crystal & symmetry & functional & result & experimental value \\
\hline
La$_8$CuMn$_7$O$_{24}$ & P4/mmm, No. 123 & r2SCAN+U & site moments (Cu) -0.53 μB & - \\
K$_2$Mn(PO$_4$)$_2$ & P$\bar{3}$, No. 147 & r2SCAN+U & site moments (Mn) 2.61 μB & - \\
RbAgPuBr6 & P-31c & r2SCAN+U & site moments (Pu) 4.06 μB; site moments (Br) -0.04 μB & - \\
Ce$_3$PdPt$_2$Sn$_3$ & P$\bar{6}$2m, No. 189 & r²SCAN & site moments (Ce) 0.98 μB & - \\
CoMnRuO$_6$ & P4$_2$nm, No. 102 & r2SCAN+U & site moments (Mn) 2.56 μB; site moments (Ru) -0.53 μB & - \\
CrNi$_6$Rh & P$\bar{6}$m2, No. 187 & r²SCAN & site moments (Cr) 2.85 μB; site moments (Rh) 1.02 μB & - \\
CrTiN$_2$ & R$\bar{3}$m, No. 166 & r²SCAN & site moments (Cr) 2.23 μB; site moments (Ti) -0.40 μB & - \\
K$_2$PbPuCl$_8$ & Pmmm, No. 47 & r2SCAN+rVV10 & site moments (Pu) 3.98 μB & - \\
Sc5Ge2Te2 & Cmce & r²SCAN & site moments (Ge) -0.04 μB & - \\
KCeInSe$_3$ & P2$_1$/m, No. 11 & r2SCAN+rVV10 & site moments (Ce) 0.77 μB & - \\
Ba3InO & Pm-3m & r2SCAN+rVV10 & site moments (In) 0.29 μB & - \\
Ti$_4$Mn$_3$Cu & Pmmm, No. 47 & r²SCAN & site moments (Cu) -0.05 μB & - \\
Rb2Pa2Te5 & Cmce & r2SCAN+rVV10 & site moments (Pa) 0.98 μB & - \\
AgMgNiCl6 & C2/c & r2SCAN+U & site moments (Ag) -0.34 μB; site moments (Ni) 1.61 μB & - \\
Y7FeI12 & R-3 & r2SCAN+rVV10 & site moments (Fe) -0.76 μB & - \\
Br8Ga2SrU & P2/m & r2SCAN+U & site moments (U) 1.97 μB & - \\
SrCeInCl$_6$ & P$\bar{3}$1c, No. 163 & r2SCAN+U & site moments (Ce) 0.99 μB & - \\
Ba$_4$SrNb$_3$O$_{12}$ & Im$\bar{3}$m, No. 229 & r²SCAN & site moments (Nb) 0.14 μB & - \\
CaPaWO6 & P-31c & r²SCAN & site moments (Pa) 0.17 μB; site moments (W) 0.36 μB & - \\
Rb2NaCu2Cl6 & C2/m & r2SCAN+U+rVV10 & site moments (Cu) 0.30 μB & - \\
LiEu$_2$IrO$_6$ & P2$_1$/c, No. 14 & r²SCAN & site moments (Eu) 6.14 μB; site moments (Ir) -0.98 μB & - \\
Zr$_3$CrMn$_8$ & P1, No. 1 & r²SCAN & site moments (Cr) -3.45 μB & - \\
SrY$_3$Ir & P2$_1$/m, No. 11 & r²SCAN & site moments (Sr) 0.10 μB & - \\
CaEuTe$_2$ & R$\bar{3}$m, No. 166 & r2SCAN+rVV10 & site moments (Eu) 6.90 μB; site moments (Te) -0.03 μB & - \\
TiCoNiAl & F$\bar{4}$3m, No. 216 & r²SCAN & site moments (Ti) 0.07 μB; site moments (Co) 1.38 μB; site moments (Ni) 0.65 μB & - \\
NaMnHfS$_4$ & Cm, No. 8 & r²SCAN & site moments (Mn) 3.76 μB; site moments (Hf) 0.04 μB & - \\
MnCoRhSb & F$\bar{4}$3m, No. 216 & r²SCAN & site moments (Mn) 3.88 μB; site moments (Co) 1.61 μB; site moments (Rh) 0.53 μB & - \\
K$_2$PuS$_3$ & C2/m, No. 12 & r2SCAN+rVV10 & site moments (Pu) 4.05 μB & - \\
WMnCo2 & P4/mmm & r²SCAN & site moments (W) 0.12 μB; site moments (Mn) 3.56 μB; site moments (Co) 1.59 μB & - \\
Rb$_3$Na$_2$ZnF$_9$ & P$\bar{3}$m1, No. 164 & r²SCAN & site moments (Zn) 0.33 μB & - \\
rhombohedral CrCl3 & R-3 & r2SCAN+U+rVV10 & site moments (Cr) 2.74 μB & ordered moment 2.86 μB (for Cr, at 5.5 K, by neutron diffraction, on a single crystal) \\
KAuUSe$_3$ & Cmcm, No. 63 & r2SCAN+rVV10 & site moments (Au) -0.04 μB; site moments (U) 2.04 μB & - \\